Task: estimate the r²SCAN+rVV10 result for Pm-3m HoHg(111) on Fm-3m Cu(111).
Answer: work of separation 2.65 J/m², shortest distance across 2.62 Å and contact potential -0.815 eV

Q: What does r²SCAN+rVV10 give for a film of cubic Cu (111) on cubic PtIn2 (111)?
A: The work of separation is 2.23 J/m², the shortest distance across is 2.59 Å and the contact potential is 0.490 eV.

Task: estimate the SevenNet-l3i5 (machine-learned potential) result for IrFeTi2 in P4/mmm (remark: without LO-TO splitting).
Answer: highest zone-center phonon 320 cm⁻¹

Q: What does r²SCAN with spin–orbit coupling give for valence-band holes in Nb2Sn2O7 in C2/m?
A: The Seebeck coefficient at 600 K (doping 1e+18 per cm³) is 607 μV/K, the Seebeck coefficient at 600 K (doping 1e+19 per cm³) is 409 μV/K, the Seebeck coefficient at 600 K (doping 1e+20 per cm³) is 219 μV/K and the Seebeck coefficient at 600 K (doping 1e+21 per cm³) is 77 μV/K.

Q: What does r²SCAN give for Sr-åkermanite (strontium magnesium disilicate)?
A: The elastic constant (C11) is 162 GPa, the elastic constant (C12) is 72.3 GPa, the elastic constant (C13) is 58.9 GPa, the elastic constant (C33) is 151 GPa, the elastic constant (C44) is 43.7 GPa and the elastic constant (C66) is 59.2 GPa.

Q: What does r²SCAN give for SnAu8 in Immm?
A: The permittivity at 633 nm (ε1) is -14 and the permittivity at 633 nm (ε2) is 7.7.

Task: estimate the r²SCAN+rVV10 result for P-copper tungsten sulfide (at 600 kelvin).
Answer: lattice thermal conductivity within one 100 nm grain (a) 3.5 W/(m K), lattice thermal conductivity within one 100 nm grain (b) 3.5 W/(m K) and lattice thermal conductivity within one 100 nm grain (c) 0.59 W/(m K)

Q: What does r²SCAN+rVV10 give for YCsSeS in P-3m1?
A: The energy above hull is 4 meV/atom, the cohesive energy is 4.83 eV/atom and the density is 4.58 g/cm³.

Task: estimate the r²SCAN result for Ga3Cu4 in R-3.
Answer: width of hyperbolic range 0.00 eV and mean interband ε2 from 800 to 2500 nm 50

Task: estimate the r²SCAN result for La2WO6 in Pmn21.
Answer: energy above hull 7 meV/atom, cohesive energy 6.92 eV/atom, density 6.82 g/cm³ and formation energy with spin-orbit coupling -3.261 eV/atom
In experiments on La2WO6 (phase not stated), the formation enthalpy is -2807 kJ/mol.

Task: estimate the r²SCAN result for ordered Cs0.25K0.75HS in R3m (remark: doubtful: two programs disagree under PBEsol).
Answer: lattice constant c 10.04 Å

Task: estimate the r²SCAN+rVV10 result for Va(Sr)^0 in Mn2SrSb2 in P-3m1 (Sr-rich growth conditions).
Answer: unrelaxed formation energy 3.64 eV and change of net moment 0.0 μB

Q: What does PBEsol give for SnZnAg2Te3Se in Cm?
A: The bulk modulus is 49 GPa.

Q: What does LDA give for a neutral H interstitial in D019 Mg3Y in P63/mmc (24-atom cell)?
A: The density of states within about 0.4 eV of the Fermi level is 0.716 states/eV per atom.

Q: What does r²SCAN+rVV10 give for C4H9N4Sb in P-1?
A: The gap slope with pressure is -186 meV/GPa, the computed gap slope with log volume is 1.80 eV, the computed least direct gap slope with log volume is 1.61 eV and the hydrostatic bulk modulus is 9.7 GPa.

Task: estimate the r²SCAN result for WCu6SiS8 in P63mc (at 300 kelvin).
Answer: frequency below which heat is carried in 100 nm grains (50%) 43 cm-1 and frequency below which heat is carried in 100 nm grains (90%) 61 cm-1

Task: estimate the r²SCAN+rVV10 result for an AgTl3Te2(110) slab in P21/c.
Answer: surface energy 0.3 J/m²

Task: estimate the r²SCAN result for RuTiRhSe4 in Cm.
Answer: elastic constant (C11) 148 GPa, elastic constant (C12) 72.7 GPa, elastic constant (C13) 59.3 GPa, elastic constant (C22) 160 GPa, elastic constant (C23) 87.2 GPa and elastic constant (C33) 183 GPa

Task: estimate the HSE06 with spin–orbit coupling result for free carriers (electrons) in ZnCuYAs2 in P3m1.
Answer: Seebeck coefficient at 300 K (doping 1e+18 per cm³) -501 μV/K, Seebeck coefficient at 300 K (doping 1e+19 per cm³) -305 μV/K, Seebeck coefficient at 300 K (doping 1e+20 per cm³) -133 μV/K and Seebeck coefficient at 300 K (doping 1e+21 per cm³) -61 μV/K

Q: What does r²SCAN give for a thin film exposing the (001) face of Rh3Zr2Hf (slab thickness of about 15 Å, indexed in the ordered cell, Rh atoms nearest the surface replaced with Ni)?
A: The density of states within about 0.2 eV of the Fermi level is 0.567 states/eV per atom.

Task: estimate the r²SCAN result for D024 ZrPd3 in P63/mmc.
Answer: absorption of a small sphere in water (400 to 700 nm) 7.0 μm²/μm³ and absorption of a small sphere in water (700 to 1350 nm) 1.9 μm²/μm³

Task: estimate the r²SCAN result for ordered YGe0.25Si0.75 in Pmm2.
Answer: interband ε2 (3 eV) 15 and interband ε2 (5 eV) 8.7

Task: estimate the r²SCAN+U+rVV10 result for Ca2FeO3Br in P4/nmm.
Answer: largest spin moment within a sphere 3.76 μB

Q: What does r²SCAN+rVV10 give for Al2EuSe4 in Cccm (at 300 kelvin)?
A: The lattice thermal conductivity within one 100 nm grain (a) is 2.8 W/(m K), the lattice thermal conductivity within one 100 nm grain (b) is 1.4 W/(m K) and the lattice thermal conductivity within one 100 nm grain (c) is 1.1 W/(m K).

Q: What does r²SCAN give for Cr3Hf2Si in R-3m (remark: The state that began with all its spins parallel has lost its moments, and lies 4.5 meV per spin above this order in r2SCAN, which is far less than parallel spins do in the model. So its spins don't follow the model, and none of these values can be relied on)?
A: The Curie Weiss temperature is -580 K.

Task: estimate the r²SCAN result for VTlPS5 in C2/m.
Answer: mean Bader charge (Tl) 0.69 e, mean Bader charge (V) 1.60 e, mean Bader charge (P) 1.70 e and mean Bader charge (S) -0.80 e

Q: What does optB88-vdW give for tin monosulfide (SnS) in P3m1 (remark: doubtful: it relaxed to a cell whose proportions differ from the given one's by over 8%)?
A: The volume is 27 Å³ per atom.
In experiments on SnS (Pnma), the volume is 24.54 Å³/atom (diffraction).

Task: estimate the DD-r²SCANH result for SnAg2MgS4 in P-42m.
Answer: computed smallest direct gap 1.737 eV

Task: estimate the r²SCAN with HSE06's shift result for amorphous Hf93Al7 oxide (remark: a learned potential made the glass).
Answer: computed Tauc gap 5.444 eV and refractive index at 633 nm 2.082

Q: What does r²SCAN+rVV10 give for Mo2CrSe4S2 in Pc (at 600 kelvin)?
A: The cubic forces at classical thermal displacements percent of harmonic is 18, the four phonon percent of heat carrying phonons scattering is 5 and the tunnelling percent of conductivity is 1.

Q: What does PET-MAD-S 1.6 (machine-learned potential) give for Ba2Tl2O5 in Ima2 (+2.4% biaxial strain in the (001) plane, other dimensions held) (remark: without LO-TO splitting)?
A: The highest zone-center phonon is 573 cm⁻¹.

Q: What does PBEsol give for Al4Pt5W in P4/mmm (remark: without LO-TO splitting)?
A: The highest zone-center phonon is 352 cm⁻¹.